DFT results

Within r2SCAN+rVV10, Cl4 Cs2 F2 Os1 (space group I4/mmm, No. 139) is found to have an energy above hull of 5 meV/atom, a cohesive energy of 3.80 eV/atom, a density of 4.31 g/cm³ and a formation energy with spin-orbit coupling of -1.888 eV/atom.
AsSeCl (space group C2/m) was studied in rVV10, where its lattice constant a equals 12.50 Å, its lattice constant b equals 3.787 Å, its lattice constant c equals 6.574 Å, its density equals 4.137 g/cm³, its mean distance to the nearest neighbour equals 2.661 Å and its β of the conventional cell equals 102.4 °.
Free carriers (electrons) in Al1 F6 Sc1 (space group Fm-3m, No. 225) was studied in r2SCAN+SOC (remark: The electrons are so heavy that they may hop rather than move in bands, which the calculation assumes), where its Seebeck coefficient at 300 K (doping 1e+18 per cm³) equals -874 μV/K, its Seebeck coefficient at 300 K (doping 1e+19 per cm³) equals -676 μV/K, its Seebeck coefficient at 300 K (doping 1e+20 per cm³) equals -478 μV/K and its Seebeck coefficient at 300 K (doping 1e+21 per cm³) equals -279 μV/K.
Li6Be3(BO3)4 (space group P-1) was studied in r2SCAN meta-GGA, where its energy of formation equals -2.63 eV per atom.
Li3 Nb1 Se2 Te2 (space group Cmm2, No. 35) was studied in HISS, where its theoretical band gap equals 2.77 eV.
Within SevenNet-l3i5 (machine-learned potential), neutral V_{Sn} (2-fold site) in Bi2 Pd1 Sn6 (space group P31m, No. 157) (27-atom cell, from the pure elements) is found to have a defect formation energy of 0.45 eV.
Within r2SCAN+SOC, C₁₇H₁₆N₂ (space group I4₁, No. 80) is found to have a valence spin splitting of 0.00 meV and a conduction spin splitting of 0.00 meV.
Within r2SCAN+U, SnMoF5 (space group C2/c) is found to have a net moment of 0.00 μB per atom.
Within r2SCAN+rVV10, PbSe (space group I4/mmm) is found to have an energy above hull of 93 meV/atom, a cohesive energy of 3.48 eV/atom, a density of 7.69 g/cm³ and a formation energy with spin-orbit coupling of -0.483 eV/atom. Measurements on PbSe (Fm-3m) find a cohesive energy of 523 kJ/mol, or 2.71 eV per atom (heats of formation) and a formation enthalpy of -98.5 kJ/mol (298.15 K). Measurements on PbSe (rock salt, Fm-3m) find a density of 8.3 g/cm³ (300 K).
Ac1 Cs1 S1 Se1 (space group R3m, No. 160) was studied in r2SCAN+rVV10, where its field gradient Vzz (Se) equals 0.58 ×10²¹ V/m², its field gradient's asymmetry (Se) equals 0.00, its field gradient Vzz (S) equals 0.21 ×10²¹ V/m², its field gradient's asymmetry (S) equals 0.00, its quadrupole coupling size (S) equals 0.348 MHz and its highest NQR line (S) equals 0.174 MHz.
a-Ta₀.₅₅Hf₀.₄₅O₂.₂₇₅ was studied in r2SCAN+rVV10 (remark: a learned potential made the glass), where its Cahill-Pohl minimum thermal conductivity at 300 K equals 0.81 W/(m K), its Cahill-Pohl minimum thermal conductivity at high temperature equals 0.88 W/(m K), its longitudinal speed of sound equals 4.26 km/s and its transverse speed of sound equals 2.28 km/s.
Ag2CdGeSeTe3 (space group Cm) (+2% uniaxial strain along [100], other dimensions held) was studied in vdW-DF-C09, where its energy relative to the unstrained cell equals 2.155 meV/atom and its uniaxial stress, positive in tension equals 1.038 GPa.
A neutral S vacancy (site 2 of 3) in Ti4PdS8 (space group C2/m) (26-atom cell) was studied in BEEF-vdW, where its density of states within about 0.4 eV of the Fermi level equals 0.507 states/eV per atom.
Within r2SCAN meta-GGA, Ir2 Ni1 Zn3 (space group Cmmm, No. 65) is found to have a states at the Fermi level per eV per atom of its element (Ni 3d) of 0.63, a states at the Fermi level per eV per atom of its element (Ir 5d) of 0.57 and a states at the Fermi level per eV per atom of its element (Zn 3d) of 0.022.
Within HSE06 hybrid DFT, cubic SrTiO3 (space group Pm-3m) (+3% shear strain between [001] and [110]) is found to have a mean electron mass of 0.58 electron masses. As measured, SrTiO3 (Pm-3m) has an electron mass of 1.5 mₑ (a cyclotron mass, at a low temperature, by quantum oscillations, on electron-doped single crystals).
Na2ReBr6 (space group R-3) was studied in r2SCAN+rVV10, where its gap slope with pressure equals -103 meV/GPa, its theoretical gap slope with log volume equals 1.50 eV, its theoretical least direct gap slope with log volume equals 1.11 eV, its log moment slope with log volume equals 0.09 and its hydrostatic bulk modulus equals 14.5 GPa.
C₅H₁₀Cl₃MoO₂ (space group P-1, No. 2) was studied in r2SCAN+rVV10, where its energy of formation equals -0.57 eV per atom.
rhombohedral arsenic telluride was studied in r2SCAN+SOC (remark: The undoped crystal's own electrons and holes change the coefficient by 10 μV/K or more up to 10¹⁸ per cm³ at 300 K, up to 10¹⁹ at 600 K and up to 10²⁰ at 900 K, and the second set's often at heavier doping and lower temperature too. Those values, of which some even have their sign reversed, hang on the gap, and on giving electrons and holes the same relaxation time. r2SCAN usually makes a gap too narrow. HSE06 gives these bands a gap of 0.38 eV), where its undoped Seebeck coefficient with scattering by density of states (300 K) equals -278 μV/K, its undoped Seebeck coefficient with scattering by density of states (600 K) equals -128 μV/K and its undoped Seebeck coefficient with scattering by density of states (900 K) equals -84 μV/K.
Within r2SCAN meta-GGA, Ta4 Ti1 V1 W4 (space group R-3m, No. 166) is found to have a volume of 16.5 Å³ per atom.
Al5 Ni4 V1 (space group P4/mmm, No. 123) was studied in r2SCAN meta-GGA, where its energy of formation equals -0.59 eV per atom.
Within r2SCAN+U+rVV10, (NH4)2Be2NiF8·6H2O (space group P21/c) is found to have a magnetisation of 0.072 T.
infinite-layer CaCuO₂ was studied in r2SCAN meta-GGA (remark: The state that began with all its spins parallel has lost its moments, and lies 39 meV per spin above this order in r2SCAN, which is far less than parallel spins do in the model. So its spins don't follow the model, and none of these values can be relied on), where its mean spins with what they induce (Cu) equals 0.55 μB.
Within r2SCAN+SOC, Pd1 Si1 Zr1 (space group Pnma, No. 62) (remark: The undoped crystal's own electrons and holes change the coefficient by 10 μV/K or more up to 10²¹ per cm³ at 300 K, up to 10²¹ at 600 K and up to 10²¹ at 900 K, and the second set's often at heavier doping and lower temperature too. Those values, of which some even have their sign reversed, hang on the overlap, and on giving electrons and holes the same relaxation time. HSE06 gives these bands no gap) is found to have a undoped Seebeck coefficient (300 K) of -13 μV/K, a undoped Seebeck coefficient (600 K) of -10 μV/K and a undoped Seebeck coefficient (900 K) of -17 μV/K.
Within r2SCAN meta-GGA, O4 S1 Si1 Y2 (space group Pbcm, No. 57) is found to have a distance to the next valence band of 0.00 eV.